{"compound": "cubic Ag7O8", "space_group": "Fm-3m, No. 225", "method": "r2SCAN", "density [g/cm³]": 6.10, "energy above competing phases [meV/atom]": 47, "cohesive energy [eV/atom]": 2.95, "states at Fermi level [per eV per atom]": 0.50}
{"compound": "monoclinic ZnNiS2", "space_group": "Pc, No. 7", "method": "r2SCAN+rVV10", "energy of formation [eV per atom]": -0.63}
{"compound": "AuBe5-type ZrNi5", "method": "r2SCAN", "net moment [μB per atom]": 0.26}
{"compound": "NaCl-type barium telluride", "system": "ε_biax = +2% in the (110) plane", "method": "mBJ", "remark": "doubtful", "mean electron mass [electron masses]": 0.44}
{"compound": "tetragonal silver aluminate (AgAlO2)", "space_group": "I-42d, No. 122", "method": "r2SCAN", "calculated least direct gap [eV]": 1.43}
{"compound": "rhombohedral BiCrF6", "space_group": "R-3, No. 148", "method": "r2SCAN+U", "energy of formation [eV per atom]": -2.73}
{"compound": "hexagonal ZrCo3B2", "space_group": "P6/mmm, No. 191", "system": "non-spin-polarized", "lab value": "ZrCo3B2 (P6/mmm): volume = 10.39 Å³/atom (diffraction)", "method": "r2SCAN", "volume [Å³ per atom]": 10.1}
{"compound": "hcp zinc", "lab value": "bulk modulus = 59 GPa", "method": "PBEsol", "bulk modulus [GPa]": 87}